Experiment gives In2O3 (R-3c) a volume of 12.61 Å³/atom (diffraction). Within r2SCAN, rhombohedral In2O3 is found to have an atomic volume of 12.8 Å^3/atom.
Within r²SCAN+U+rVV10, AgCuBr3 (C2/c, No. 15) is found to have an atomic volume of 25.2 Å^3/atom.
Cu4SnSb (P4mm, No. 99) was studied in SevenNet-l3i5 (machine-learned potential), where its atomic volume equals 16.4 Å^3/atom.
ZrCuSi (Pnma, No. 62) was studied in r2SCAN, where its atomic volume equals 15.4 Å^3/atom.
Within r²SCAN+U, RbFeIrO6 (C2) is found to have an atomic volume of 15.9 Å^3/atom.
In experiments on Mg3Dy (Fm-3m), the volume is 23.99 Å³/atom (diffraction). Within MACE-MPA-0 (machine-learned potential), Mg3Dy (Fm-3m, No. 225) (remark: not the ground state) is found to have an atomic volume of 24.4 Å^3/atom.
Within r2SCAN, Sc2HfN3 (P-3m1, No. 164) is found to have an atomic volume of 11.4 Å^3/atom.
Within rigid-ion Morse (force field), Zn6ZrO8 (Fm-3m, No. 225) is found to have an atomic volume of 10.4 Å^3/atom.
ordered GaP0.2As0.6Sb0.2 (R3m, No. 160) was studied in PBEsol, where its atomic volume equals 23.3 Å^3/atom.
Na3Pd (I4/mmm, No. 139) was studied in HSE06, where its atomic volume equals 23.6 Å^3/atom.
Within HSE06, BaYMn4P4 (P4/mmm) (at 1.5 GPa) (remark: doubtful) is found to have an atomic volume of 19.3 Å^3/atom.
Sc2Ge2O7 (P21/c, No. 14) was studied in r2SCAN, where its atomic volume equals 12.3 Å^3/atom.
Rb2TcI4Cl2 (C2/m, No. 12) was studied in r²SCAN+rVV10, where its atomic volume equals 35.4 Å^3/atom.
Within r2SCAN, K4RhO4 (C2/m, No. 12) is found to have an atomic volume of 18.6 Å^3/atom.
Within r²SCAN+U, Ra2FeWO6 (I4/mmm, No. 139) is found to have an atomic volume of 14.3 Å^3/atom.
Within r2SCAN, Sr3Pd2 (P63/mmc) is found to have an atomic volume of 32.0 Å^3/atom.